{"formula": "double perovskite La₂MgPtO₆", "xc": "DFT-HSE06", "theoretical minimum vertical gap between the valence and conduction bands [eV]": 3.96}
{"formula": "K₂CaMgF₆", "sg": "Fm3̄m", "xc": "DFT-r2SCAN", "theoretical bandgap [eV]": 7.70}
{"formula": "Ba₂TiO₄ (barium orthotitanate)", "sg": "Cmcm", "xc": "DFT-HSE06", "theoretical minimum vertical gap between the valence and conduction bands [eV]": 3.66}
{"formula": "YbIn₂S₄", "sg": "Cccm", "xc": "DFT-r2SCAN", "total magnetic moment per atom [μB/atom]": 0.00}
{"formula": "NaPt₂Se₃", "sg": "R3̄m", "xc": "r²SCAN+rVV10", "theoretical density [g/cc]": 8.01, "decomposition energy ΔE_d (compound minus competing phases) [meV per atom]": 11, "cohesive energy per atom [eV per atom]": 4.21}
{"formula": "LiCoNbO₄", "sg": "Imma", "xc": "r²SCAN+U", "cell volume per atom [A^3/atom]": 11.3}
{"formula": "LiMnO4·3H2O", "sg": "P63mc", "xc": "r²SCAN+rVV10", "E_form [eV per atom]": -1.27}
{"formula": "GeSiO4", "sg": "I-4", "xc": "PET-OMAD-S (machine-learned potential)", "cell volume per atom [A^3/atom]": 15.5}
{"formula": "Sr₂NI (strontium nitride iodide)", "sg": "R3̄m", "xc": "PET-OMat-S+D3(BJ) (machine-learned potential)", "mean phonon thermal conductivity κ_ph at a temperature of 300 K [W/mK]": 3.302, "κ_L perpendicular to c at 300 K [W/mK]": 3.719, "c-axis lattice thermal conductivity at 300 K [W/mK]": 2.468, "mean phonon thermal conductivity κ_ph at 300 K, excluding phonon-isotope scattering [W/mK]": 3.307}
{"formula": "Li₂CoTiO₄", "sg": "P2/m", "xc": "DFT-PBE", "total magnetic moment per atom [μB/atom]": 0.12}
{"formula": "hcp Sn", "sg": "P63/mmc", "xc": "PET-MAD-S 1.6 (machine-learned potential)", "cell volume per atom [A^3/atom]": 27.1, "measured": "Sn (I41/amd): volume = 27.06 Å³/atom (298 K, diffraction)"}
{"formula": "NbSe₂ (niobium diselenide)", "sg": "R3̄m", "case": "free-standing 2D crystal, 3-layer", "xc": "DFT (LDA)", "cleavage energy E_cl [J m⁻²]": 0.25}
{"formula": "Rb₅Fe₃Cl₁₂", "sg": "Fmm2", "xc": "r²SCAN+U+rVV10", "theoretical density [g/cc]": 2.92}
{"formula": "NaCdSb", "sg": "Pnma", "xc": "r²SCAN+rVV10", "theoretical density [g/cc]": 5.39, "cohesive energy per atom [eV per atom]": 2.18}
{"formula": "Li4GeSe4", "sg": "I-42m", "xc": "HSEsol", "theoretical minimum vertical gap between the valence and conduction bands [eV]": 3.38, "theoretical density [g/cc]": 3.44}
{"formula": "LiCu2Al", "sg": "Fm-3m", "xc": "PBEsol with the coupling to phonons", "Sommerfeld constant γ [mJ/(mol K²)]": 3.30}
{"formula": "KGeBr₃ (potassium germanium bromide)", "sg": "P2₁/m", "xc": "DFT-r2SCAN", "theoretical density [g/cc]": 3.43, "cohesive energy per atom [eV per atom]": 2.92}
{"formula": "HfMoCN", "sg": "P3m1", "xc": "PET-OMAD-S (machine-learned potential)", "wavenumber of the lowest-lying optical phonon at the Brillouin zone centre (negative if imaginary) [cm⁻¹]": 146.9}
{"formula": "Ca2In", "sg": "Pnma", "xc": "DFT-PBE", "total magnetic moment per atom [μB/atom]": 0.00}
{"formula": "Be(N3)Cl", "sg": "C2/m", "xc": "r²SCAN+rVV10", "static ε_r": 4.5}
{"formula": "MnCl₃ (manganese(III) chloride)", "sg": "R3̄", "xc": "DFT-r2SCAN", "highest spin moment of any atom [μB]": 3.799}
{"formula": "ordered BaSe₀.₇₅S₀.₂₅", "sg": "Pm3̄m", "xc": "DFT-PBEsol", "longitudinal acoustic velocity (polycrystalline average) [km/s]": 3.853, "v_t (polycrystal) [km/s]": 2.186, "Debye temperature Θ_D from the average sound velocity [K]": 222.4}
{"formula": "Al₄Ga₈C₃", "sg": "C2", "xc": "PBE+D3", "remark": "doubtful: it includes the strain energy of another functional's geometry", "E_form [eV per atom]": 0.28}
{"formula": "ordered Na₀.₅Li₂.₅As", "sg": "R3̄m", "xc": "DFT-r2SCAN", "theoretical density [g/cc]": 2.81, "decomposition energy ΔE_d (compound minus competing phases) [meV per atom]": 30, "cohesive energy per atom [eV per atom]": 2.59}